First-principles data

Cs1 Np1 S3 Zn1 (space group Cmcm, #63) | r2SCAN+rVV10 | theoretical direct gap E$_{g}$^dir: 0.81 eV
Ce1 Cs1 F1 S2 (space group P2$_{1}$/m, #11) | hybrid DFT (HSE06) | theoretical direct gap E$_{g}$^dir: 2.59 eV | theoretical band gap including spin-orbit coupling: 2.32 eV
NaCoZr2F11 (space group C2/m) | hybrid DFT (HSE06) | theoretical direct gap E$_{g}$^dir: 5.18 eV
Cu2 O2 Ra1 (space group I4$_{1}$/amd, #141) | DFT (r2SCAN) | theoretical direct gap E$_{g}$^dir: 1.64 eV | theoretical band gap including spin-orbit coupling: 1.61 eV
In1 O4 Sb1 (space group I4$_{1}$md, #109) | DFT (r2SCAN) | theoretical direct gap E$_{g}$^dir: 1.15 eV | theoretical band gap including spin-orbit coupling: 1.15 eV
Ag1 Br1 O4 Tc1 (space group C2/m, #12) | DFT (r2SCAN) | theoretical direct gap E$_{g}$^dir: 0.98 eV
BaCd2P2 (space group P-3m1) | hybrid DFT (HSE06) | theoretical direct gap E$_{g}$^dir: 1.54 eV | theoretical band gap including spin-orbit coupling: 1.51 eV; vs observed: band gap 1.46 eV (powder, photoluminescence)
Ag1 B2 Cl8 Tl1 (space group R$\bar{3}$, #148) | hybrid DFT (HSE06) | theoretical direct gap E$_{g}$^dir: 5.78 eV | theoretical band gap including spin-orbit coupling: 5.26 eV | theoretical minimum vertical band gap in the presence of SOC: 5.46 eV